Computed values

Ge1 Hf1 Mn1 in No. 62, double counting: fixed, bands: r2scan, kelvin: 600
functional: r2SCAN+DMFT at 600 K with a fixed double counting, paramagnetic
paramagnetic DMFT band gap: 0.0 eV
DMFT persistent local moment: 2.08 μ_B
largest unscreened (instantaneous) local moment along one axis within DMFT: 2.74 μ_B

N6 Ta1 Ti5 in No. 194, double counting: following, bands: r2scan, kelvin: 600
functional: r2SCAN+DMFT at 600 K, paramagnetic
paramagnetic DMFT band gap: 0.0 eV
DMFT mass renormalization: 1.19
DMFT electronic specific heat coefficient per formula unit: 12.5 mJ/(mol K²)
DMFT persistent local moment: 0.11 μ_B
DMFT local moment μ<sub>loc</sub> (instantaneous): 1.425 μ_B

Co2 Ge2 K1 in No. 139, double counting: fixed, bands: r2scan, kelvin: 600
functional: r2SCAN+DMFT at 600 K with a fixed double counting, paramagnetic
paramagnetic DMFT band gap: 0.0 eV
DMFT mass renormalization: 1.29
DMFT electronic specific heat coefficient per formula unit: 8.4 mJ/(mol K²)
largest long-time local moment (z component, paramagnetic DMFT): 0.13 μ_B
largest unscreened (instantaneous) local moment along one axis within DMFT: 1.40 μ_B

Co3 Mn1 in No. 225, double counting: fixed, bands: pbesol, kelvin: 600
functional: PBEsol+DMFT at 600 K with a fixed double counting, paramagnetic
paramagnetic DMFT band gap: 0.0 eV
largest long-time local moment (z component, paramagnetic DMFT): 3.21 μ_B
largest unscreened (instantaneous) local moment along one axis within DMFT: 3.46 μ_B

Al1 Fe5 Mn2 in No. 123, double counting: fixed, bands: pbesol, kelvin: 600
functional: PBEsol+DMFT at 600 K with a fixed double counting, paramagnetic
paramagnetic DMFT band gap: 0.0 eV
largest long-time local moment (z component, paramagnetic DMFT): 2.77 μ_B
largest unscreened (instantaneous) local moment along one axis within DMFT: 3.12 μ_B

Al2 B2 Co3 in No. 65
functional: r2SCAN+DMFT at 600 K with a fixed double counting, paramagnetic
paramagnetic DMFT band gap: 0.0 eV
DMFT mass renormalization: 1.35
DMFT electronic specific heat coefficient per formula unit: 13.2 mJ/(mol K²)
largest unscreened (instantaneous) local moment along one axis within DMFT: 1.36 μ_B
largest long-time local moment (z component, paramagnetic DMFT): 0.20 μ_B

Ti2Fe3Si in P63/mmc, double counting: fixed, bands: pbesol, kelvin: 600
functional: PBEsol+DMFT at 600 K with a fixed double counting, paramagnetic
paramagnetic DMFT band gap: 0.0 eV
DMFT mass renormalization: 2.26
DMFT electronic specific heat coefficient per formula unit: 80.6 mJ/(mol K²)
largest long-time local moment (z component, paramagnetic DMFT): 0.91 μ_B
largest unscreened (instantaneous) local moment along one axis within DMFT: 1.94 μ_B

1T-CrSe<sub>2</sub>, double counting: fixed, kelvin: 600
functional: PBEsol+DMFT at 600 K with a fixed double counting, paramagnetic
paramagnetic DMFT band gap: 0.0 eV
largest long-time local moment (z component, paramagnetic DMFT): 2.70 μ_B
largest unscreened (instantaneous) local moment along one axis within DMFT: 3.11 μ_B
experiment: CrSe2 (1H (trigonal prismatic) monolayer, P63/mmc): band gap 0.75 eV (monolayer, film, nanostructure, scanning tunneling spectroscopy)

Al6 Be1 Na1 Ni4 O18 in No. 11, double counting: following, kelvin: 600
functional: r2SCAN+DMFT at 600 K, paramagnetic
remark: probably too wide
paramagnetic DMFT band gap: 1.8 eV

LaPdSn in P-62m
functional: PBEsol+DMFT at 600 K with a fixed double counting, paramagnetic
paramagnetic DMFT band gap: 0.0 eV
DMFT mass renormalization: 1.01
DMFT electronic specific heat coefficient per formula unit: 2.2 mJ/(mol K²)
largest unscreened (instantaneous) local moment along one axis within DMFT: 0.74 μ_B
largest long-time local moment (z component, paramagnetic DMFT): 0.01 μ_B

Mn3 Os5 in No. 65, double counting: fixed, bands: pbesol, kelvin: 600
functional: PBEsol+DMFT at 600 K with a fixed double counting, paramagnetic
paramagnetic DMFT band gap: 0.0 eV
DMFT mass renormalization: 2.60
DMFT electronic specific heat coefficient per formula unit: 69.2 mJ/(mol K²)
DMFT persistent local moment: 1.84 μ_B
largest unscreened (instantaneous) local moment along one axis within DMFT: 2.66 μ_B

Mo3 W1 in No. 225
functional: r2SCAN+DMFT at 600 K with a fixed double counting, paramagnetic
paramagnetic DMFT band gap: 0.0 eV
DMFT mass renormalization: 1.07
largest unscreened (instantaneous) local moment along one axis within DMFT: 1.73 μ_B
largest long-time local moment (z component, paramagnetic DMFT): 0.07 μ_B

Fe2 N1 Ni4 in No. 65, double counting: fixed, bands: r2scan, kelvin: 600
functional: r2SCAN+DMFT at 600 K with a fixed double counting, paramagnetic
paramagnetic DMFT band gap: 0.0 eV
largest long-time local moment (z component, paramagnetic DMFT): 2.54 μ_B
largest unscreened (instantaneous) local moment along one axis within DMFT: 2.77 μ_B

C4 Cr1 Sc3 in No. 71, j: 0.5, double counting: fixed, bands: pbesol, kelvin: 600
functional: PBEsol+DMFT at 600 K with J = 0.5 eV and a fixed double counting, paramagnetic
paramagnetic DMFT band gap: 0.0 eV
DMFT mass renormalization: 1.76
DMFT electronic specific heat coefficient per formula unit: 27.0 mJ/(mol K²)
largest long-time local moment (z component, paramagnetic DMFT): 0.92 μ_B
largest unscreened (instantaneous) local moment along one axis within DMFT: 2.04 μ_B

Fe2 Pd1 Sb6 in No. 58, double counting: fixed, kelvin: 600
functional: PBEsol+DMFT at 600 K with a fixed double counting, paramagnetic
paramagnetic DMFT band gap: 0.0 eV
DMFT mass renormalization: 2.30
DMFT electronic specific heat coefficient per formula unit: 35.4 mJ/(mol K²)
largest long-time local moment (z component, paramagnetic DMFT): 0.72 μ_B
largest unscreened (instantaneous) local moment along one axis within DMFT: 1.77 μ_B

KNb2Fe4P4 in I4/mmm, double counting: fixed, bands: r2scan, kelvin: 600
functional: r2SCAN+DMFT at 600 K with a fixed double counting, paramagnetic
paramagnetic DMFT band gap: 0.0 eV
largest long-time local moment (z component, paramagnetic DMFT): 1.25 μ_B
largest unscreened (instantaneous) local moment along one axis within DMFT: 2.02 μ_B